Calculations on CuMnAs (space group P4/nmm, no. 129) ((001) biaxial strain, ε = -1%) with CHGNet 0.3.0 (machine-learned potential) (remark: not the ground state) yield a lowest optical phonon at the zone centre (negative if imaginary) of 57.52 cm⁻¹. Calculations on P4/mmm FePt(001) on Fm-3m CrN(100) with r²SCAN+rVV10 (remark: this method failed a lab check: work of separation) yield a work of separation of 2.70 J/m². With r²SCAN+rVV10, we obtain for the cubic Fe₃Si(110)/cubic AlAs(110) interface (remark: this method failed a lab check: work of separation) a work of separation of 2.33 J/m². Calculations on SmRu3B2 (space group P6/mmm) with r²SCAN yield an elastic constant (C11) of 379 GPa, an elastic constant (C12) of 182 GPa, an elastic constant (C13) of 145 GPa, an elastic constant (C33) of 398 GPa and an elastic constant (C44) of 114 GPa. With r²SCAN, we obtain for TiF₂ (titanium difluoride) (space group Fm3̄m, no. 225) a calculated band gap of 1.30 eV. With r²SCAN, we obtain for La2Rh2Au (space group P4/mbm) a states at the Fermi level per eV per atom of its element (La 5d) of 0.69, a states at the Fermi level per eV per atom of its element (La 4f) of 0.070, a states at the Fermi level per eV per atom of its element (Rh 4d) of 0.41 and a states at the Fermi level per eV per atom of its element (Au 5d) of 0.094. With r²SCAN+rVV10 with HSE06 band edges, we obtain for Fm-3m BaF2(110) on P3221 SiO2(10-11), fit 2 a valence offset (film less substrate) of -1.23 eV and a conduction offset (film less substrate) of -0.254 eV. Calculations on Ge₂SiAs₃ (space group C2/m, no. 12) with r²SCAN+rVV10 yield a mean Bader charge (Ge) of 0.32 e, a mean Bader charge (Si) of 0.72 e and a mean Bader charge (As) of -0.46 e. With r²SCAN, we obtain for a Ba_{Hf}-Nb_{Hf} pair in monoclinic hafnium oxide (space group P2₁/c, no. 14) (remark: the host may rearrange around Ba_Hf–Nb_Hf(+1)) a metastable transition level above valence band (+1/0) of 0.52 eV. With r²SCAN, we obtain for NbO (space group Pm-3m) a volume of 12.5 Å³ per atom. In experiments on it, the volume is 12.44 Å³/atom (diffraction). With MS2, we obtain for GaAlPSb (space group P4̄m2, no. 115) (at 1.5 GPa) a calculated band gap of 0.74 eV. Calculations on Hf₂In₅ (space group P4/mbm, no. 127) with r²SCAN yield a plasma energy (a) of 2.3 eV and a plasma energy (c) of 4.9 eV.